First-principles data

crystal  symmetry  system  theory  remark  ω_max(Γ) [cm-1]  lab value
VCrIr3Mn3  P-6m2  -2% uniaxial strain along [11-20]  PBEsol  without LO-TO splitting  296  -
C20H18F4N2NiO6  P-1, no. 2  -  r2SCAN+rVV10  without LO-TO splitting  3237  -
NbPt2  P6/mmm, no. 191  at 12 GPa  r2SCAN  without LO-TO splitting  204  -
2H-Si  -  -  spline MEAM (force field)  without LO-TO splitting  509  highest zone-centre phonon 516 cm⁻¹ (4-layer polytype, powder, Raman at room temperature)
Zn2Si  Fm-3m, no. 225  -2% biaxial strain in the (001) plane  HSE06  without LO-TO splitting  245  -
fredrikssonite (Mg2MnO2(BO3))  -  -  r2SCAN+U  without LO-TO splitting  1350  -
Ag2CuAsSe4  I-4  -  r2SCAN+rVV10  has imaginary modes; without LO-TO splitting  248  -
NaLa(SO4)2  P-1, no. 2  -  r2SCAN  without LO-TO splitting  1174  -
CdZn3Se3Te  R3m, no. 160  -  r2SCAN  without LO-TO splitting  234  -
BaCo2Ge2  I4/mmm  -  PBEsol  without LO-TO splitting  305  -
Al2BP2As  I-4m2, no. 119  -  PBEsol  without LO-TO splitting  630  -
SiSn  R-3m, no. 166  -  PBEsol  without LO-TO splitting  441  -